Simulation summary

[r2SCAN+rVV10] YScBrCl2 (space group C2/m, #12): average volume per atom = 26.9 A^3/atom
[r2SCAN+U] lithium nickel uranium oxide (Li2NiUO4) (space group Imm2, #44): average volume per atom = 10.7 A^3/atom
[DFT-PBEsol] BaAlSi (space group P-6m2): average volume per atom = 26.9 A^3/atom
[DFT-PBEsol] sodium silver bromide (NaAgBr2) (space group P4/mmm, #123): average volume per atom = 24.0 A^3/atom
[DFT-r2SCAN] Li2LuAg (space group F-43m): average volume per atom = 19.9 A^3/atom
[PET-OMAD-S (machine-learned potential)] TaMo2 (space group I4/mmm): average volume per atom = 16.0 A^3/atom
[DFT-PBEsol] Ni2SiS3 (space group Imm2, #44): average volume per atom = 15.7 A^3/atom
[DFT-PBE] cubic boron phosphide, at 20 gigapascals: average volume per atom = 10.6 A^3/atom; vs experiment: BP (F-43m) at ambient pressure: volume 11.77 Å³/atom (diffraction)
[DFT-PBEsol] Sc2Rh4PbBi intermetallic (space group P4/mmm, #123): average volume per atom = 16.9 A^3/atom
[MEAM (force field)] moissanite-6H (silicon carbide), +0.8% (11-20) biaxial strain: average volume per atom = 10.5 A^3/atom; vs experiment: unstrained SiC (6-layer polytype, P63mc): volume 10.36 Å³/atom (diffraction)
[PET-OMAD-S (machine-learned potential)] CaAlSiH (space group P3m1, #156), -1% (0001) biaxial strain: average volume per atom = 16.6 A^3/atom
[DFT-PBE] potassium silver selenide (KAgSe) (space group P4/nmm, #129): average volume per atom = 26.9 A^3/atom; vs experiment: volume 25.84 Å³/atom (diffraction)
[DFT-PBEsol] NiRhAl intermetallic (space group P3m1, #156): average volume per atom = 12.6 A^3/atom
[DFT-r2SCAN] Ca3PdGa5 intermetallic (space group P-62m, #189): average volume per atom = 21.4 A^3/atom
[DFT-PBEsol] ordered Ge0.5Si0.5C (space group R3m, #160), +1% (0001) biaxial strain: average volume per atom = 11.8 A^3/atom
[rigid-ion Morse (force field)] Cu2O (space group Pn-3m), at 20 GPa: average volume per atom = 11.5 A^3/atom; vs experiment: Cu2O (Pn-3m) at ambient pressure: volume 12.97 Å³/atom (diffraction)
[DFT-PBE] B (space group Cmce): average volume per atom = 6.4 A^3/atom; vs experiment: B (R-3m): volume 7.87 Å³/atom (diffraction)
[DFT-r2SCAN] ordered NaSn0.5Ge0.5 (space group P1, #1): average volume per atom = 26.1 A^3/atom
[PET-OMAD-S (machine-learned potential)] LiBO2 (lithium metaborate) (space group I-42d, #122), -0.75% (001) biaxial strain: average volume per atom = 7.1 A^3/atom; vs experiment: unstrained LiBO2 (P21/c): volume 9.26 Å³/atom (diffraction)
[DFT-PBE] cerium cobalt silicide (CeCoSi2) (space group Cmcm, #63): average volume per atom = 16.8 A^3/atom
[DFT-PBEsol] AuCd-type MoIr: average volume per atom = 14.5 A^3/atom; vs experiment: volume 14.64 Å³/atom (diffraction)
[r2SCAN+rVV10] TiSi2O6 (space group C2/c, #15): average volume per atom = 11.5 A^3/atom
[DFT-r2SCAN] ZrTiNi2P2 (space group P21/m): average volume per atom = 13.2 A^3/atom
[DFT-PBEsol] lanthanum copper silicide (LaCu2Si2) (space group I4/mmm, #139): average volume per atom = 16.6 A^3/atom
[PET-OMat-S (machine-learned potential)] B6As (boron subarsenide) (space group R-3m, #166): average volume per atom = 9.3 A^3/atom
[PET-OMAD-S (machine-learned potential)] AgSn intermetallic (space group P-3m1, #164): average volume per atom = 21.4 A^3/atom
[DFT-PBEsol] NaCl-type lanthanum arsenide: average volume per atom = 28.5 A^3/atom; vs experiment: volume 28.72 Å³/atom (diffraction)
[DFT-r2SCAN] HfTaMn4 (space group F-43m): average volume per atom = 14.4 A^3/atom
[DFT-HSE06] cesium mercury palladium chloride (Cs2HgPdCl6) (space group I4/mmm, #139): average volume per atom = 31.9 A^3/atom; vs experiment: volume 30.03 Å³/atom (diffraction)
[RPBE] fluoroperovskite cesium calcium fluoride: average volume per atom = 20.0 A^3/atom
[DFT-PBE] Ba2Si (dibarium silicide) (space group Pnma, #62): average volume per atom = 38.5 A^3/atom
[PET-MAD-S 1.6 (machine-learned potential)] fluorite-type cobalt disilicide (space group Fm-3m, #225), ε_[001] = +0.75%, uniaxial: average volume per atom = 12.5 A^3/atom; vs experiment: unstrained CoSi2 (Fm-3m): volume 12.87 Å³/atom (diffraction)